compound; symmetry; system; observed; method; remark; result
orthorhombic TaRhSi; Pnma, #62; -; -; r2SCAN meta-GGA; -; "ρ 11.92 g/cc; E_hull (compound itself excluded from the hull) -150 meV per atom; atomization energy per atom 6.91 eV/atom; DOS at E_F 0.17 per eV per atom"
BiNbO4; P2/c; -; "BiNbO4 (phase not stated): density 7.297 g/cm³ (from XRD lattice parameters); BiNbO4 (P-1): optical gap 3.36 eV (at an unstated temperature, by diffuse reflectance, on a polycrystal)"; HSE06 hybrid DFT; -; "computed minimum direct band gap 3.34 eV; ρ 7.70 g/cc"
wurtzite AlN; -; +2.4% uniaxial strain along [1-100], other dimensions held; -; DFT (PBE); -; "energy relative to the unstrained structure 6.513 meV per atom; σ_uniaxial (tensile > 0) 8.614 GPa"
cubic PtSbAs; P2₁3, #198; -; -; r2SCAN meta-GGA; -; magnetic moment per atom 0.00 μB per atom
cubic ordered In₀.₇₅Ga₀.₂₅Sb; P4̄3m, #215; -; -; DFT (PBEsol); -; "highest zone-center phonon frequency of the computed cell 193.1 cm-1; mixing enthalpy with respect to F4̄3m GaSb and F4̄3m InSb 10.10 meV per atom"
cubic Ac₃Po₄; I4̄3d, #220; -; -; PBEsol, at 300 K with vibrations; -; PBEsol volume at 300 K including vibrational effects 36.99 Å³ per atom
orthorhombic NaNiRuO₄; Imma, #74; -; -; r2SCAN+U; -; "ρ 4.97 g/cc; E_hull (compound itself excluded from the hull) 61 meV per atom; DOS at E_F 0.02 per eV per atom"
TiCo3Si2; P6/mmm; -; -; r2SCAN meta-GGA; -; "largest atomic magnetic moment 0.51 μB; J_s 0.09 T; modulus of the electron spin polarization P(E_F) 26 %"
A15 Mo₃Si; -; -; -; r2SCAN meta-GGA; -; lowest q = 0 optical phonon frequency ν_opt (minus sign if imaginary) 147.4 cm-1
B11 ZrAg; -; at 12 GPa; -; r2SCAN meta-GGA; -; "electronic density of states near the Fermi level (within about 0.2 eV) 0.494 states/eV per atom; average v_F 5.514 10⁵ m/s; ħω_p (directional average) 4.861 eV; intraband plasma frequency ω_p (E ∥ ab) 4.997 eV; intraband plasma frequency ω_p (E ∥ c) 4.576 eV; mean ρ_0 × λ over crystal directions 12.41 10⁻¹⁶ Ω m²"
hexagonal LiYSi; P6̄2m, #189; -; -; r2SCAN+rVV10; -; "ρ 3.43 g/cc; E_hull (compound itself excluded from the hull) -57 meV per atom; atomization energy per atom 4.27 eV/atom; DOS at E_F 0.06 per eV per atom"
HfNH; R-3m; (0001) surface; -; r2SCAN+rVV10; -; surface energy γ 0.93 J/m2
Au3AsSe3; R3c; -; -; r2SCAN+rVV10; without LO-TO splitting; top zone-centre optical mode 248 cm-1
delafossite LaCuO2; R-3m; -; volume 18.10 Å³/atom (diffraction); DFT (PBEsol); -; mean atomic volume 17.7 Å³ per atom
Hg3BrF5; Cm; -; -; r2SCAN+D4; -; "stabilisation energy of the polar phase relative to the non-polar reference 91.1 meV per atom; barrier height ΔE for switching the polarization from +P to −P 94.0 meV per atom"
orthorhombic YPdZn₂; Cmcm, #63; -; -; r2SCAN meta-GGA; -; heat of formation -0.62 eV/atom